First-principles data

Within HISS, GaFeInF6 [No. 5] (spiral order, spins rotating in 90° steps) is found to have a magnetic moment of 0.00 μB/atom.

KNaUBr6 [P-31c] was studied in r2SCAN+U, where its magnetisation equals 0.069 T.

La3Ru4P4 [Immm] was studied in r2SCAN, where its formation energy equals -1.10 eV/atom.

Within r2SCAN, the (01-11) facet of MgCa2BaSi2O8 [No. 147] (top layer a half-occupied layer of BaCa2, then O) is found to have a surface energy of 1.13 J/m2.

Within r2SCAN+U, MoCs3F8 [No. 121] is found to have an effective density of valence states at 300 K of 1.5e+21 per cm³, a distance to the next valence band of its spin of 1.49 eV and a distance to the valence top of the other spin of 1.57 eV.

stannite copper cadmium germanium sulfide was studied in r2SCAN, where its electron-phonon coupling λ with 0.1 holes per atom in r2SCAN equals 0.25, its logarithmic mean energy of the phonons that couple with 0.1 holes per atom in r2SCAN equals 15.0 meV, its superconducting temperature by anisotropic theory with 0.1 holes per atom in r2SCAN equals 0.0 K and its superconducting temperature with 0.1 holes per atom in r2SCAN equals 0.0 K.

Within r2SCAN+U, FeZn2SbO6 [No. 146] is found to have a highest phonon frequency of 715 cm-1, a highest longitudinal phonon frequency at gamma of 706 cm-1, a mean phonon frequency of 351 cm-1, a Debye temperature of the mean phonon frequency of 673 K, a widest phonon gap of 39 cm-1 and a zero point energy of 65.3 meV/atom.

Within r2SCAN+rVV10, Pu2Na3Cl8 [No. 12] is found to have an electron mass (along b) of 1.5 m_e.

Within PBE0, Os2CsO6 [No. 227] (remark: in its own antiferromagnetic order) is found to have a magnetic moment of 0.00 μB/atom.

AuPt3As8 [No. 148] was studied in r2SCAN, where its states at the Fermi level equals 0.33 per eV per atom.

hexagonal Li3Sb [P63/mmc] (+3.6% biaxial strain in the (0001) plane) was studied in rSCAN, where its energy relative to the unstrained cell equals 12.41 meV/atom and its mean in-plane stress, positive in tension equals 2.688 GPa.

Within r2SCAN0, tremolite Ca2Mg5Si8O24H2 is found to have a static dielectric constant of 6.3. When it is measured, the static permittivity is 8 (tremolite, 298 K).

The (120) facet of Wadsley–Roth Nb9O25P [No. 82] (top layer O, then O, O, O and O) was studied in r2SCAN, where its filled surface states above valence top equals 0.61 eV, its empty surface states below conduction bottom equals 0.34 eV and its tensile surface stress averaged over directions equals 1.0 N/m.

Within a dielectric-dependent hybrid + spin-orbit coupling, the K0.5Ag0.5NbO3/Ba0.5Sr0.5Sn0.25Ti0.75O3 heterojunction on a (001) Ba0.5Sr0.5Sn0.25Ti0.75O3 substrate (remark: this method failed a lab check: barrier for electrons) is found to have an electron barrier from the first layer into the second of 0.563 eV.

NaBaP3O9 [P212121] was studied in HSE06, where its volume equals 14.4 Å³/atom. In experiments on it, the volume is 14.02 Å³/atom (diffraction).

Within HSE06 + spin-orbit coupling, mobile electrons in Ba3RhC3N3 [No. 176] is found to have a Seebeck coefficient at 900 K (doping 1e+18 per cm³) of -463 μV/K, a Seebeck coefficient at 900 K (doping 1e+19 per cm³) of -405 μV/K, a Seebeck coefficient at 900 K (doping 1e+20 per cm³) of -217 μV/K and a Seebeck coefficient at 900 K (doping 1e+21 per cm³) of -75 μV/K.

BiPd3P [No. 62] was studied in r2SCAN, where its states at Fermi level with spin-orbit coupling equals 0.47 per eV per atom.

MnPt12Cu3 [P4/mmm] was studied in r2SCAN + spin-orbit coupling, where its magnetic anisotropy constant equals -1.35 MJ/m³, its magnetic anisotropy energy equals -2.0 meV per magnetic atom and its spin magnetisation equals 0.25 T.

Nb2Ti3C4 [No. 12] was studied in r2SCAN, where its interband ε2 (0.5 eV) equals 46, its interband ε2 (0.75 eV) equals 31, its interband ε2 (1 eV) equals 29, its interband ε2 (1.25 eV) equals 24, its interband ε2 (1.5 eV) equals 23 and its interband ε2 (2 eV) equals 22.

NbCaBa2S6 [No. 12] was studied in LDA (remark: doubtful: it includes the strain energy of another functional's geometry), where its formation energy equals -1.63 eV/atom.

The (010) surface of AuScSnSeS2 [Cmcm] (ending in Sn over Au, from the bulk band edges) was studied in r2SCAN, where its surface ionization energy equals 4.58 eV.

Within r2SCAN+rVV10 with HSE06 band edges, a vacant tellurium site in copper indium telluride [No. 122] is found to have an emission width at 300 K (hole capture at charge -1) of 0.23 eV.

Within HSE06, Rb6MgF8 [Fm-3m] is found to have a calculated band gap of 6.79 eV.

Within r2SCAN, TiMgB4 [No. 191] is found to have an electrons per atom (filled shells, Ti 3d) of 2.8, a band centre from the Fermi level (filled shells, Ti 3d) of -3.14 eV, an electrons per atom (filled shells, B 2p) of 2.8 and a band centre from the Fermi level (filled shells, B 2p) of -4.61 eV.

Within r2SCAN+rVV10, ThNaCsBr6 [No. 163] is found to have a distance to the next valence band of 0.00 eV.

eta-manganese(II) nitride was studied in HSE06, where its calculated band gap equals 0.00 eV.

Si on Mg's site in Mg2SiO4 [Fd-3m] was studied in DD-RSH-CAM, where its transition level above valence band (+2/0) equals 6.39 eV, its transition level below conduction band (+2/0) equals 2.80 eV, its transition level above valence band (0/-1) equals 8.23 eV, its transition level below conduction band (0/-1) equals 0.95 eV, its transition level above valence band (-1/-2) equals 8.55 eV and its transition level below conduction band (-1/-2) equals 0.63 eV.

Within r2SCAN + spin-orbit coupling, KCaSiO3(OH) [P21] is found to have a valence spin splitting of 0.00 meV and a conduction spin splitting of 0.00 meV.

Mg2Zr3TaN6 [C2/m] was studied in r2SCAN, where its nearest neighbours (Ta–N) equals 2.18 Å, its nearest neighbours (Mg–N) equals 2.22 Å and its nearest neighbours (Zr–N) equals 2.26 Å.

Within r2SCAN+rVV10, Bi4Sn4Ba3 [No. 71] is found to have a states at the Fermi level per eV per atom of its element (Ba 5d) of 0.23, a states at the Fermi level per eV per atom of its element (Sn 5s) of 0.046, a states at the Fermi level per eV per atom of its element (Sn 5p) of 0.37, a states at the Fermi level per eV per atom of its element (Bi 6s) of 0.043 and a states at the Fermi level per eV per atom of its element (Bi 6p) of 0.34.

Within PBEsol, InBN2 [No. 115] (remark: doubtful) is found to have a static dielectric constant of 18.0.

half-Heusler BiPdDy (temperature: 300 K) was studied in r2SCAN, where its cubic forces at classical thermal displacements percent of harmonic equals 17, its four phonon percent of heat carrying phonons scattering equals 8 and its tunnelling percent of conductivity equals 0.00.